Simulation summary

When tetragonal SrLa4ON4 (space group I4/m) is calculated with r2SCAN, the field gradient Vzz (N) is 0.50 ×10²¹ V/m², the field gradient's asymmetry (N) is 0.02, the quadrupole coupling size (N) is 0.246 MHz and the highest NQR line (N) is 0.186 MHz.
We ran HSE06 on tetragonal AgBiPdF6 (space group P42nm) and found that its calculated band gap is 3.1 eV.
We ran r2SCAN on rhombohedral SrCaNiGa (space group R3m) and found that its energy of formation is -0.3 eV per atom.
When tetragonal TiSnS4 (space group I-4) is calculated with PBEsol, the lowest optical phonon at the zone centre (negative if imaginary) is 72.10 cm⁻¹.
When PdPt (space group Amm2) (on the lattice of NiPt) is calculated with r2SCAN, the mean distance to the nearest neighbour is 2.639 Å and the mean distance from the Pd site to its 12 nearest neighbours is 2.658 Å.
We ran r2SCAN on tetragonal Sc2Hf2BiSb (space group I4mm) and found that its resistivity times mean free path along worst axis is 21.9 ×10⁻¹⁶ Ω m².
When Cs3Ba2PaTe6 (space group C2/m) is calculated with r2SCAN+rVV10, the calculated least direct gap with spin-orbit coupling is 1.28 eV.
We ran r2SCAN+rVV10 shifted to the HSE06 gap on rhombohedral Li4HgSb2 (space group R-3m) and found that its calculated onset above band gap is 0.96 eV, its onset of direct absorption at 10 per μm is 2.36 eV, its direct absorption at 589 nm is 2.0 per μm and its efficiency of an ideal solar cell 0.5 μm thick by direct absorption is 11.6 %.
We ran HSE06 on a learned potential's paths on Ba diffusion via vacancies in orthorhombic BaNb2O6 (space group C2221) (ion charge: 2, path: the easiest) and found that its migration barrier is 1.88 eV.
When amorphous germanium-phosphorus-selenium-sulfur (21 at.% Ge, 6 at.% P, 65 at.% Se and 8 at.% S) is calculated with r2SCAN+rVV10 (remark: a learned potential made the glass), the harmonic heat capacity (500 K) is 0.342 J/(g K) and the harmonic heat capacity (600 K) is 0.345 J/(g K).
When the (0001) trigonal AlSiTe3 surface (space group P-31m) is calculated with r2SCAN+rVV10, the surface ionization energy is 5.6 eV.
We ran r2SCAN on monoclinic Cs2NaAsO4 (space group P21/m) and found that its volume is 19 Å³ per atom. Experimentally, it has a volume of 19.27 Å³/atom (diffraction).
We ran r2SCAN on triclinic Ca5Ge3O11 (space group P-1) and found that its energy above hull is 10 meV/atom, its cohesive energy is 5.53 eV/atom and its density is 3.80 g/cm³.
We ran r2SCAN+rVV10 on rhombohedral K4Ac3PaSe8 (space group R-3m) and found that its states at Fermi level with spin-orbit coupling is 0.32 per eV per atom.
We ran r2SCAN0 on tetragonal MgCd2Be2Te5 (space group I-4m2) (under +3.38% shear between [001] and [110]) and found that its calculated band gap is 3.4 eV.
When a random substitutional alloy of HgxMg1−xS (x = 0.636) (space group F-43m) is calculated with r2SCAN+rVV10, the mean nearest neighbour distances (Hg–S) is 2.55 Å and the mean nearest neighbour distances (Mg–S) is 2.45 Å.
When the chromium tetraboride (101)/SrZnF4 (001) interface is calculated with r2SCAN+rVV10 with HSE06 band edges (remark: this method failed a lab check: a barrier's change between two metals on one substrate), the electron barrier is 2.23 eV and the hole barrier is 5.42 eV.
We ran Boltzmann equation in PET-MAD, on a structure that the potential relaxed and DFT didn't on SrCdSi (space group F-43m) (temperature: 300) and found that its share of the lattice thermal conductivity that is tunnelling between modes at 300 K by the Boltzmann equation in a learned potential is 6.85 %, its share of the heat-carrying phonons' scattering that is by four-phonon collisions at 300 K by the Boltzmann equation in a learned potential is 22.6 %, its free path beyond which half of the heat is carried at 300 K by the Boltzmann equation in a learned potential is 7.4 nm, its lattice thermal conductivity along a at 300 K by the Boltzmann equation in a learned potential is 1.67 W/(m K), its lattice thermal conductivity along b at 300 K by the Boltzmann equation in a learned potential is 1.67 W/(m K) and its lattice thermal conductivity along c at 300 K by the Boltzmann equation in a learned potential is 1.67 W/(m K).
We ran r2SCAN+rVV10 with HSE06 band edges on calcium titanium silicate (100) with a sodium iodide (100) overlayer and found that its valence offset (film less substrate) is 2.34 eV and its conduction offset (film less substrate) is 2.07 eV.
We ran r2SCAN on Ac2O2(CO3) (space group Cmcm) and found that its nearest neighbours (C–O) is 1.28 Å and its nearest neighbours (Ac–O) is 2.51 Å.
We ran rMS-RPBEl on cubic Cs2UBr6 (space group Fm-3m) and found that its largest spin moment on one atom is 2.125 μB.
We ran r2SCAN on the (112) surface of Nb2WCoB3 (space group Cmcm) and found that its surface energy is 3.5 J/m².
When tetragonal TiNb2Ir9 (space group P4/mmm) is calculated with r2SCAN, the absorption of a small sphere in water (400 to 700 nm) is 5.5 μm²/μm³ and the absorption of a small sphere in water (700 to 1350 nm) is 3.3 μm²/μm³.
When monoclinic Sn3GeSe4 (space group Pm) is calculated with HSE06, the calculated least direct gap is 1.43 eV.
When monoclinic Ag5TeO4 (space group C2/m) is calculated with r2SCAN, the elastic constant (C44) is 9.5 GPa, the elastic constant (C55) is 42.5 GPa, the elastic constant (C66) is 39.1 GPa, the elastic constant (C15) is -5.4 GPa, the elastic constant (C25) is 0.1 GPa and the elastic constant (C35) is 23.5 GPa.
When P42/mnm MoO2(101) on R-3m Al4C3(0001) is calculated with r2SCAN+rVV10 with HSE06 band edges (remark: this method failed a lab check: a barrier's change between two metals on one substrate), the electron barrier is 1.32 eV and the hole barrier is 0.823 eV.
We ran r2SCAN on NbTaW2Si2 (space group Fmm2) (remark: without LO-TO splitting) and found that its top optical phonon is 470 cm⁻¹.
When a C dopant on a N site (C_N) in sodalite-type Mg4P6N12S is calculated with HSE06, the transition level above valence band (+1/0) is 0.68 eV, the transition level below conduction band (+1/0) is 5.67 eV, the transition level above valence band (0/-1) is 2.58 eV and the transition level below conduction band (0/-1) is 3.77 eV.
We ran r2SCAN on tetragonal ScRh4ZnGa2 (space group P4/mmm) and found that its calculated band gap is 0.0 eV.
When orthorhombic Sc(TeO3)F (space group Pnna) is calculated with r2SCAN, the electronic permittivity is 3.66, the ionic permittivity is 8.57, the refractive index is 1.91, the birefringence is 0.060, the reflectance below the gap is 0.098 and the electronic polarisability is 9.96 Å³ per formula unit.
When p-type carriers in monoclinic BaSe2F10 (space group C2/c) is calculated with HSE06 + spin-orbit coupling, the Seebeck coefficient at 900 K (doping 1e+18 per cm³) is 818 μV/K, the Seebeck coefficient at 900 K (doping 1e+19 per cm³) is 620 μV/K, the Seebeck coefficient at 900 K (doping 1e+20 per cm³) is 421 μV/K and the Seebeck coefficient at 900 K (doping 1e+21 per cm³) is 220 μV/K.
We ran r2SCAN+U+rVV10 on ZrSiO3 (space group R-3) and found that its calculated least direct gap is 1.93 eV.